Compound & Symmetry & System & Method & Remark & Result & measured \\
\hline
AcCs$_{3}$Np$_{2}$O$_{9}$ & #164 & 237Np Mössbauer spectrum & r2SCAN meta-GGA & - & isomer shift at Np nuclei (NpAl$_{2}$ standard) -58 mm/s & - \\
Br3 K1 Ti1 & P1, #1 & - & r2SCAN+U+rVV10 & - & formation enthalpy -1.67 eV/atom & - \\
SbScTi$_{2}$ & #63 & - & r2SCAN meta-GGA & - & bulk modulus 97 GPa & - \\
Y in place of Ni at the interface of NiSi(101) on Si(111) & - & 1.95×10¹⁴ per cm² & r2SCAN meta-GGA & another sort of site lies lower; a lone dopant may differ; an idealized interface; this method failed its lab check & relative energy of an interstitial in bulk silicon (main interface site as zero) 3.63 eV; relative energy of the interface interstitial (main interface site as zero) -0.40 eV; ΔE (substituting for Ni in NiSi atomic layer 2, relative to the main interface site) 0.00 eV; site energy when replacing nickel in the interior of NiSi, with the main interface site taken as zero 2.77 eV; site energy when replacing silicon in the interior of NiSi, with the main interface site taken as zero 1.73 eV & - \\
K$_{2}$Re$_{3}$Se$_{6}$ & #15 & - & r2SCAN meta-GGA & - & electron effective mass for density of states calculations 2.2 m_0; effective DOS N$_{c}$ (T = 300 K) 8e+19 cm^-3; energy separation to the next conduction band 0.18 eV; valence-band hole effective mass 1.6 m_0; hole density-of-states effective mass 2.6 m_0; effective density of states at the valence band edge at 300 K 1.1e+20 cm^-3 & - \\
θ-Al$_{2}$Cu & - & Nb-on-Cu substitution, 12.5% Nb doping & r2SCAN meta-GGA & - & a 6.061 Å; unit cell dimension c 4.899 Å; average nearest-neighbor distance at the 10-coordinate dopant site 2.659 Å; ΔV$_{atom}$/V$_{atom}$ 4.196 % & - \\
As$_{2}$CaPd & #63 & - & r2SCAN meta-GGA & - & atomic volume 21.1 Å^3/atom & - \\
Y4Al2O9 & P21/c & Co on Y's site, site 4e at 0.28 0.09 0.81, in the growth that favours it most & r2SCAN with HSE06 band edges & - & ΔE$_{f}$(q = +3) with the Fermi energy at the VBM 0.12 eV; ΔE$_{f}$(q = +2) with the Fermi energy at the VBM -0.35 eV; ΔE$_{f}$(q = +1) with the Fermi energy at the VBM 0.47 eV; ΔE$_{f}$(q = 0) with the Fermi energy at the VBM 1.86 eV; ΔE$_{f}$(q = -1) with the Fermi energy at the VBM 4.67 eV; ΔE$_{f}$(q = -2) with the Fermi energy at the VBM 10.00 eV & - \\
CNbTe$_{2}$V & #156 & - & r2SCAN+rVV10 & - & elastic shear modulus 41.4 GPa; E 102 GPa; Poisson's ratio (μ) 0.23; mass density 7.32 g cm⁻³; bulk modulus −V(∂P/∂V) 50.9 GPa & - \\
B$_{4}$Ir$_{3}$Ru$_{2}$Y$_{2}$ & #69 & - & r2SCAN meta-GGA & - & interband part of Im ε(ω) at a photon energy of 0.5 eV 43; interband part of Im ε(ω) at a photon energy of 0.75 eV 44; interband part of Im ε(ω) at a photon energy of 1 eV 32; interband part of Im ε(ω) at a photon energy of 1.25 eV 26; interband part of Im ε(ω) at a photon energy of 1.5 eV 19; interband part of Im ε(ω) at a photon energy of 2 eV 19 & - \\
HfNbNi$_{2}$ & #160 & - & r2SCAN meta-GGA & the magnetic order is undecided & largest atomic magnetic moment 0.06 μ_B; saturation magnetisation μ_0M_s 0.01 T; spin polarization ratio at the Fermi energy (absolute value) 5 %; ferromagnetic stabilization energy relative to the lowest competing magnetic order 0.0 meV per magnetic atom & - \\
CCaN$_{2}$ & #14 & - & r2SCAN meta-GGA & - & number of 2p electrons per carbon atom in filled states 1.9; occupied C 2p band center relative to the valence band maximum -4.54 eV; number of 2p electrons per nitrogen atom in filled states 4.1; occupied N 2p band center relative to the valence band maximum -2.84 eV & - \\
ordered Zr$_{0.2}$Ti$_{0.8}$Ir & #123 & - & r2SCAN meta-GGA & - & number of 4d electrons per zirconium atom in filled states 3.1; occupied Zr 4d band centre relative to E$_{F}$ -2.50 eV; number of 3d electrons per titanium atom in filled states 2.8; occupied Ti 3d band centre relative to E$_{F}$ -3.05 eV; number of 5d electrons per iridium atom in filled states 8.0; occupied Ir 5d band centre relative to E$_{F}$ -3.63 eV & - \\
Ni2AsTe & P-6m2 & - & r2SCAN meta-GGA & - & bare intraband plasma frequency ħω_p 5.72 eV; minimum unscreened plasma energy over polarizations 5.61 eV; lowest plasmon energy 19.77 eV; plasmonic figure of merit −ε′/ε″ at 633 nm 0.73; solar absorptance of an opaque sample 31 %; fraction of daylight transmitted by a 10-nm-thick film 31 % & - \\
AlAsInSb & #160 & - & HSE06 hybrid DFT & - & calculated lowest direct bandgap 0.737 eV & - \\
Ta$_{10}$VZr & #12 & - & HSE06 hybrid DFT & - & formation enthalpy 0.09 eV/atom & - \\
MgSc$_{2}$Zn$_{16}$ & #160 & - & r2SCAN meta-GGA & - & interband part of Im ε(ω) at a photon energy of 0.5 eV 110; interband part of Im ε(ω) at a photon energy of 0.75 eV 66; interband part of Im ε(ω) at a photon energy of 1 eV 36; interband part of Im ε(ω) at a photon energy of 1.25 eV 31; interband part of Im ε(ω) at a photon energy of 1.5 eV 30; interband part of Im ε(ω) at a photon energy of 2 eV 28 & - \\
Hf$_{2}$Rh$_{5}$Ta & #55 & - & r2SCAN meta-GGA & - & DOS(E$_{F}$) (with SOC) 0.32 per eV per atom; cohesive energy with SOC 6.59 eV/atom & - \\
Ca5CdO6 & C2/m & - & HSE06 hybrid DFT & - & calculated smallest valence-to-conduction band separation at the same k-point 4.90 eV; bandgap calculated with spin–orbit coupling (SOC) 4.75 eV & - \\
γ-N$_{5}$P$_{3}$ & - & electrons & r2SCAN with spin–orbit coupling & - & peak thermoelectric power factor per relaxation time at 300 K 13 ×10¹⁰ W/(m K² s); peak thermoelectric power factor per relaxation time at 600 K 24 ×10¹⁰ W/(m K² s); peak thermoelectric power factor per relaxation time at 900 K 34 ×10¹⁰ W/(m K² s) & - \\
AsSF & P21/m & As on S's site & HSE06 hybrid DFT & - & E(+/0) - E$_{VBM}$ 0.53 eV; donor ionization energy (+/0) 2.91 eV; acceptor ionization energy (0/-) 2.02 eV; E$_{CBM}$ - E(0/-) 1.43 eV & - \\
B$_{2}$EuO$_{6}$Ti & #148 & - & r2SCAN meta-GGA & - & average partial charge on europium by Bader partitioning 1.83 e; average partial charge on titanium by Bader partitioning 2.36 e; average partial charge on boron by Bader partitioning 2.42 e; average partial charge on oxygen by Bader partitioning -1.50 e & - \\
Rb6Te2O9 & C2/c & - & r2SCAN meta-GGA & - & number of 4p electrons per rubidium atom in filled states 6.0; occupied Rb 4p band center relative to the valence band maximum -10.01 eV; number of 5s electrons per tellurium atom in filled states 0.7; occupied Te 5s band center relative to the valence band maximum -9.10 eV; number of 5p electrons per tellurium atom in filled states 1.4; occupied Te 5p band center relative to the valence band maximum -5.07 eV & - \\
CuTiZn$_{6}$ & #123 & - & r2SCAN meta-GGA & - & bare intraband plasma frequency ħω_p 5.21 eV; minimum unscreened plasma energy over polarizations 3.96 eV; lowest plasmon energy 13.94 eV; plasmonic figure of merit −ε′/ε″ at 633 nm 0.11; solar absorptance of an opaque sample 38 %; fraction of daylight transmitted by a 10-nm-thick film 16 % & - \\
LaTaN3 & C2/m & - & r2SCAN meta-GGA & - & calculated smallest valence-to-conduction band separation at the same k-point 2.13 eV; bandgap calculated with spin–orbit coupling (SOC) 1.95 eV & - \\
Ge$_{2}$KSbSi$_{5}$ & #160 & - & r2SCAN+rVV10 & - & elastic shear modulus 32 GPa; E 81 GPa & - \\
MgSnTe$_{2}$ & #156 & - & GGA-PBEsol & without LO-TO splitting & ω$_{max}$(Γ) 245 cm^-1 & - \\
C5H7ClNO4PZn & P21/c & - & r2SCAN+rVV10 & - & Pugh's ratio B/G 2.52; P-wave velocity V$_{P}$ 3.94 km s⁻¹; sound velocity v$_{T}$ (shear mode) 2.01 km s⁻¹; average sound velocity 2.25 km s⁻¹; T$_{D}$ 304 K; minimum lattice contribution to the thermal conductivity 0.91 W/(m K) & - \\
O$_{4}$ThZr & #15 & - & r2SCAN meta-GGA & - & magnetization M 0.00 μB per atom & - \\
Fe$_{3}$Y & #166 & - & r2SCAN meta-GGA & - & number of 4d electrons per yttrium atom in filled states 2.3; occupied Y 4d band centre relative to E$_{F}$ -1.86 eV; number of 3d electrons per iron atom in filled states 6.8; occupied Fe 3d band centre relative to E$_{F}$ -2.24 eV & - \\
InIrLa$_{2}$ & #123 & - & r2SCAN meta-GGA & - & bare intraband plasma frequency ħω_p 4.37 eV; minimum unscreened plasma energy over polarizations 3.37 eV; lowest plasmon energy 11.43 eV; plasmonic figure of merit −ε′/ε″ at 633 nm 0.33; solar absorptance of an opaque sample 39 %; fraction of daylight transmitted by a 10-nm-thick film 29 % & - \\
Ga3AlN4 & Pm & - & GW (G₀W₀@HSE06) & - & calculated energy gap 4.43 eV & Ga3AlN4 (alloy, P63mc): band gap = 3.95 eV (film, 106 nm, 300 K, spectroscopic ellipsometry) \\